Within vdW-DF3-opt1, ZrTiTe4 (C2/m) is found to have a density of states N(E) averaged over approximately E_F ± 0.2 eV of 0.394 states/eV per atom.
Within HSE06 + SOC, electron transport in Bi₂Nb₂O₉Sr (No. 36) is found to have a Seebeck coefficient at 600 K and a carrier concentration of 1e+18 cm⁻³ of -628 μV K⁻¹, a Seebeck coefficient at 600 K and a carrier concentration of 1e+19 cm⁻³ of -430 μV K⁻¹, a Seebeck coefficient at 600 K and a carrier concentration of 1e+20 cm⁻³ of -234 μV K⁻¹ and a Seebeck coefficient at 600 K and a carrier concentration of 1e+21 cm⁻³ of -67 μV K⁻¹.
Within r²SCAN+D3(BJ)-ATM, neutral N at an interstitial site (Nᵢ) in Ta₈W (No. 139) (27-atom cell, W-rich) is found to have a defect formation enthalpy ΔH_f of -2.91 eV.
Fe₃Ni₅Pt₂ (No. 123) was studied in WC, where its density of states N(E) averaged over approximately E_F ± 0.2 eV equals 1.058 states/eV per atom, its spin polarization around the Fermi energy equals -53.29 % and its max. atomic spin moment m_s equals 2.788 μB.
Within r²SCAN with HSE06 band edges, a S monovacancy (VS) in Li₄P₂S₆ (No. 164) (site 6i at 0.44 0.56 0.75) (remark: further charges may be stable) is found to have a ZPL position for electron capture by a center of charge +1 of 3.11 eV, a Franck-Condon shift d_FC for capture of an electron by a center of charge +1 of 0.94 eV, an average phonon energy for electron capture in charge state +1 of 46 meV, a lower limit of the Huang-Rhys parameter for electron capture at q = +1 of 20.4, a classical barrier for electron capture by multiphonon emission at a center of charge +1 of 1.26 eV and a peak photon energy emitted if electron capture by the +1 charge state is radiative of 2.17 eV.
Within r²SCAN+rVV10 shifted to the HSE06 gap, Cs₂NdSe₄Sm (No. 10) is found to have a RI (λ = 589 nm, ⊥ ab plane) of 2.37, a refractive index at 589 nm for light polarized along b of 2.50 and a refractive index at 589 nm for light polarized along a of 2.50.
Ag₂F₇Ge (No. 15) was studied in r²SCAN and HSE06 (remark: has imaginary modes), where its ion-clamped dielectric constant equals 3.06, its RI equals 1.75, its birefringence Δn equals 0.805, its sub-bandgap reflectance equals 0.074, its electronic polarizability equals 15.7 Å³ per formula unit and its highest infrared-active longitudinal optical mode frequency equals 638 cm^-1.
HNdO (No. 129) was studied in r²SCAN, where its nearest-neighbour Nd–O distance equals 2.34 Å and its nearest-neighbour Nd–H distance equals 2.43 Å.
Within HSE06, a Nb-on-Mo substitution (NbMo) in MoTe₂ (No. 187) (site 2h at 1/3 2/3 0.32) (remark: further charges may be stable) is found to have an acceptor level (0/-) above E_v of 0.27 eV and an acceptor level (0/-) below E_c of 1.01 eV.
Within MACE-MPA-0 (machine-learned potential), CHfNTi (No. 25) is found to have a lowest ω_opt(Γ) (< 0 if imaginary) of 86.98 cm^-1.
Within r²SCAN with HSE06 band edges, a Zn-on-Li substitution (ZnLi) in Li₂MgSi (No. 215) (site 1a at 0 0 0, in the growth that favours it most) is found to have a formation energy with the Fermi level at midgap of 0.63 eV.
Pd₅Rh₃ (No. 119) was studied in PET-OMAD-S (machine-learned potential), where its lowest ω_opt(Γ) (< 0 if imaginary) equals 109.5 cm^-1.
Within r²SCAN, Cu₂LaMg₄ (No. 65) is found to have an unscreened Drude plasma energy of 5.44 eV, a smallest eigenvalue of the unscreened plasma frequency tensor of 4.66 eV, a ħω of the lowest plasmon of 11.20 eV, a −ε_1/ε_2 at 633 nm of 0.91, a solar-weighted absorptance of an optically thick sample of 26 % and a visible light transmission (VLT) through a 10 nm film of 31 %.
GeMgSb₂ (No. 122) was studied in r²SCAN+rVV10 and r²SCAN, where its largest longitudinal piezoelectric stress constant equals 0.03 C/m2, its effective d_33 along the optimum direction equals 0.5 pC/N, its maximum shear piezoelectric coefficient d equals 1.7 pC/N, its magnitude of the hydrostatic piezoelectric coefficient d_h equals 0.0 pC/N, its largest longitudinal open-circuit electric field per unit uniaxial stress equals 3.9 mV m/N and its largest electromechanical coupling k_t² equals 0.0 %.
Experimentally, LaPdSi3 (I4mm) has a Debye temperature of 397 K (tetragonal BaNiSn3-type, powder, calorimetric, specific heat). Within r²SCAN, LaPdSi₃ (No. 107) (remark: metallic, and in good metals electrons carry most of the heat) is found to have a bulk/shear modulus ratio of 1.92, a longitudinal speed of sound of 5.65 km/s, a speed of sound (transverse waves) of 3.13 km/s, an average speed of sound of 3.49 km/s, a Debye temperature T_D of 393 K and a κ_min of 0.95 W/mK.
F₁₁LaZr₂ (No. 72) was studied in r²SCAN, where its average La vibrational frequency ω_av equals 147 cm^-1, its average Zr vibrational frequency ω_av equals 259 cm^-1 and its average F vibrational frequency ω_av equals 278 cm^-1.
Ni₆ScZr₅ (No. 71) was studied in r²SCAN, where its nearest-neighbour Sc–Ni distance equals 2.63 Å and its nearest-neighbour Zr–Ni distance equals 2.68 Å.
Within r²SCAN, Cu₃F₂O₂ (No. 14) is found to have a bulk modulus B of 95 GPa.
Within r²SCAN, As₃Ca₄Cs (No. 123) is found to have a volume of 36.4 Å³ per atom.
CaBiRuO6 (P-31c) was studied in r²SCAN, where its average Ca vibrational frequency ω_av equals 194 cm^-1, its average Bi vibrational frequency ω_av equals 140 cm^-1, its average Ru vibrational frequency ω_av equals 258 cm^-1 and its average O vibrational frequency ω_av equals 417 cm^-1.
MoNi4 (I4/m) (at 300 K) was studied in r²SCAN, where its phonon frequency at which cumulative κ_lat reaches 50% of the total equals 143 cm^-1 and its phonon frequency at which cumulative κ_lat reaches 90% of the total equals 211 cm^-1.
Bi₂ClO₄Yb (No. 123) was studied in r²SCAN, where its average QTAIM atomic volume of Yb equals 12.0 Å³, its average QTAIM atomic volume of Bi equals 19.8 Å³, its average QTAIM atomic volume of O equals 13.0 Å³ and its average QTAIM atomic volume of Cl equals 28.1 Å³.
Within r²SCAN+rVV10, Ac2GeCl2 (P-3m1) (at 600 K) is found to have an intragranular κ_lat along the a axis (grain size 100 nm) of 1.1 W/mK, a lattice thermal conductivity along the b axis within a single 100 nm grain of 1.1 W/mK and a c-axis κ_ph within one 100 nm crystallite of 0.72 W/mK.
As measured, CdSe (P63mc) has a hole mass of 0.6 m_e. CdSe (No. 160) was studied in N12, where its hole effective mass (harmonic mean over directions) equals 0.169 m0.
Within r²SCAN, Feᵢ migration in diamond-cubic Si (q = 0, unpaired electrons: 2) is found to have a three-dimensional migration energy of 0.74 eV.
Within HSE06, O₆Si₂Zr (No. 15) is found to have a theoretical energy band gap of 6.87 eV.
C₁₂H₈CoN₄ (No. 15) was studied in r²SCAN+rVV10, where its m_e*[001] equals 10 m0 and its conduction-band effective mass along b equals 22 m0.
cubic F₆GaKRb₂ was studied in r²SCAN, where its volume equals 17.0 Å³ per atom.
Within r²SCAN+rVV10, the (110) surface of AsAuNa₂ (No. 63) is found to have a surface energy γ of 0.53 J m⁻².
The B-Te pair (BGa–TeAs) in cubic AsGa was studied in r²SCAN, where its complex binding energy for (B_Ga–Te_As)[+] formed from B_Ga[0] + Te_As[+] (energy cost of separating the pair) equals 0.02 eV.
C14H8Cl2 (P-1) was studied in r²SCAN+rVV10, where its electron effective mass m* equals 2.80 m0.
AlMn₂O₄ (No. 62) was studied in r²SCAN+U, where its magnetization M equals 0.00 Bohr magnetons per atom.